Calculated properties

Q: What does DFT-r2SCAN give for cesium rubidium gold arsenide (CsRbAuAs) (Ama2)?
A: The mean electronic relative permittivity is 6.189 and the long-wavelength refractive index (mean over directions) is 2.488.

Task: estimate the r2SCAN+D3(BJ)-ATM result for Lu2HfO5 (C2/c).
Answer: mean electronic relative permittivity 3.982 and long-wavelength refractive index (mean over directions) 1.996

Q: What does r2SCAN+D3(BJ) give for Sb₃GaSe₃STe₂ (Cm) (remark: doubtful)?
A: The mean electronic relative permittivity is 15.92 and the long-wavelength refractive index (mean over directions) is 3.990.

Q: What does DFT-r2SCAN give for Fr₃At₂IBr₃Cl₃ (Cm)?
A: The mean electronic relative permittivity is 3.415 and the long-wavelength refractive index (mean over directions) is 1.848.

Q: What does DFT-PBEsol give for sodium aluminum hydride (NaAlH₄) (Cmcm)?
A: The mean electronic relative permittivity is 3.024 and the long-wavelength refractive index (mean over directions) is 1.739.

Q: What does DFT-PBEsol give for InGaSSe2 (Cc) (-1% biaxial strain in the (010) plane) (remark: doubtful)?
A: The mean electronic relative permittivity is 7.758 and the long-wavelength refractive index (mean over directions) is 2.785.

Q: What does r2SCAN+D3(BJ)-ATM give for Li2ZnSiS4 (I-4)?
A: The mean electronic relative permittivity is 4.364, the long-wavelength refractive index (mean over directions) is 2.089 and the birefringence (extraordinary less ordinary index) is 0.055.

Q: What does DFT-PBEsol give for VRb₃SeTe₃ (R3m) (remark: doubtful)?
A: The mean electronic relative permittivity is 5.933 and the long-wavelength refractive index (mean over directions) is 2.436.

Q: What does DFT-r2SCAN give for Ge2BiGaSe5 (Cm) (remark: doubtful)?
A: The mean electronic relative permittivity is 13.09 and the long-wavelength refractive index (mean over directions) is 3.618.

Q: What does DFT (LDA) give for CaMg2S3 (Immm)?
A: The mean electronic relative permittivity is 5.510 and the long-wavelength refractive index (mean over directions) is 2.347.

Task: estimate the DFT-PBEsol result for Na₄Br₃F (Pm3̄m).
Answer: mean electronic relative permittivity 2.672, long-wavelength refractive index (mean over directions) 1.635 and birefringence (extraordinary less ordinary index) 0.000

Q: What does r2SCAN+D3(BJ)-ATM give for yttrium lutetium oxide (YLuO₃) (Pnma) (biaxial ε∥ = +1.5%, (001) plane)?
A: The mean electronic relative permittivity is 4.125 and the long-wavelength refractive index (mean over directions) is 2.031.

Q: What does r2SCAN+D4 give for BaHOBr (P3m1)?
A: The mean electronic relative permittivity is 3.086, the long-wavelength refractive index (mean over directions) is 1.757 and the birefringence (extraordinary less ordinary index) is -0.058.

Q: What does DFT-PBEsol give for ZnSiPAs (I2₁2₁2₁) (remark: doubtful)?
A: The mean electronic relative permittivity is 11.80 and the long-wavelength refractive index (mean over directions) is 3.436.

Task: estimate the r2SCAN+D4 result for Be4SeO3 (P-43m).
Answer: mean electronic relative permittivity 3.874, long-wavelength refractive index (mean over directions) 1.968 and birefringence (extraordinary less ordinary index) 0.000

Task: estimate the DFT (LDA) result for c-BN (+2% strain along [001], no Poisson relaxation).
Answer: mean electronic relative permittivity 4.552, long-wavelength refractive index (mean over directions) 2.134 and birefringence (extraordinary less ordinary index) 0.022
In the lab, unstrained BN (hexagonal layered (hBN), P63/mmc) shows a size of the birefringence of 0.9 (single crystal, at 250 nm, optically negative, imaging spectroscopic ellipsometry). In the lab, unstrained BN (zincblende, F-43m) shows an electronic permittivity of 4.5 and a refractive index of 2.1 (300 K).

Q: What does DFT-r2SCAN give for Al₂SiS (I4̄2d)?
A: The mean electronic relative permittivity is 8.694 and the long-wavelength refractive index (mean over directions) is 2.949.

Q: What does r2SCAN+D3(BJ)-ATM give for TiZrS₄Br₄ (C2) (remark: doubtful)?
A: The mean electronic relative permittivity is 5.218 and the long-wavelength refractive index (mean over directions) is 2.284.

Task: estimate the DFT-r2SCAN result for strontium cadmium tin phosphide (SrCdSn₂P₄) (I4̄) (remark: doubtful).
Answer: mean electronic relative permittivity 9.756 and long-wavelength refractive index (mean over directions) 3.123

Task: estimate the DFT-r2SCAN result for Rb2NaRhI4Br2 (C2/m) (at 1 GPa).
Answer: mean electronic relative permittivity 4.134 and long-wavelength refractive index (mean over directions) 2.033

Task: estimate the DFT-PBEsol result for gallium aluminum arsenide (Ga₂AlAs₃) (Cmc2₁) (remark: doubtful).
Answer: mean electronic relative permittivity 11.75 and long-wavelength refractive index (mean over directions) 3.428

Task: estimate the DFT-PBEsol result for Cd3PFI2 (Pm) (remark: doubtful).
Answer: mean electronic relative permittivity 5.554 and long-wavelength refractive index (mean over directions) 2.357

Task: estimate the r2SCAN+D3(BJ)-ATM result for Sr₄Sb₂O (I4mm) (+2.4% equibiaxial strain in (001), other strain components zero).
Answer: mean electronic relative permittivity 7.111 and long-wavelength refractive index (mean over directions) 2.667

Q: What does DFT-PBEsol give for AlPTeSe₃ (P1) (remark: doubtful)?
A: The mean electronic relative permittivity is 8.797 and the long-wavelength refractive index (mean over directions) is 2.966.